Values from experiment

Task: give the experimental result for Rb2MnCl4 (I4/mmm, Z = 2, X-ray powder diffraction).
Answer: cell volume V 412.3 Å³

Q: What cell volume V has been measured for HfSiSe (P4/nmm, 6 atoms per cell)?
A: 109.6 Å³.

Q: What cell volume V has been measured for Hg2SO4 (P2/c, Z = 2, 295 K, diffraction)?
A: 232.3 Å³.

Q: What cell volume V has been measured for B2H6RuC3O6F8 (R-3, hexagonal axes, Z = 6, diffraction)?
A: 1721 Å³.